Simulation summary

Task: estimate the PBEsol result for trigonal Ga3P2As (space group No. 156) (remark: without LO-TO splitting).
Answer: highest zone-center phonon frequency 366 cm-1

Q: What does MACE-MPA-0 (machine-learned potential) give for tetragonal HgCuSTe (space group No. 115) (remark: without LO-TO splitting)?
A: The highest zone-center phonon frequency is 250 cm-1.

Task: estimate the PBEsol result for rhombohedral ordered Cd0.5Hg0.5Te (space group No. 160) (remark: without LO-TO splitting).
Answer: highest zone-center phonon frequency 145 cm-1

Task: estimate the SevenNet-0 (machine-learned potential) result for PdTe2 (space group P-3m1) (+1.6% biaxial strain in the (0001) plane) (remark: without LO-TO splitting).
Answer: highest zone-center phonon frequency 117 cm-1

Task: estimate the r2SCAN+rVV10 result for zinc-blende table salt (remark: without LO-TO splitting).
Answer: highest zone-center phonon frequency 209 cm-1
In the lab, NaCl (Fm-3m) shows a highest zone-centre phonon of 164 cm⁻¹ (film, far-infrared transmission).

Task: estimate the PBEsol result for Zn2SeTe (space group P-4m2) (+2% uniaxial strain along [001]) (remark: without LO-TO splitting).
Answer: highest zone-center phonon frequency 196 cm-1

Task: estimate the LDA result for half-Heusler TiNiGe (space group No. 216) (remark: without LO-TO splitting).
Answer: highest zone-center phonon frequency 296 cm-1

Task: estimate the r2SCAN+D4 result for monoclinic ScZr2O5Br (space group No. 14) (remark: without LO-TO splitting).
Answer: highest zone-center phonon frequency 816 cm-1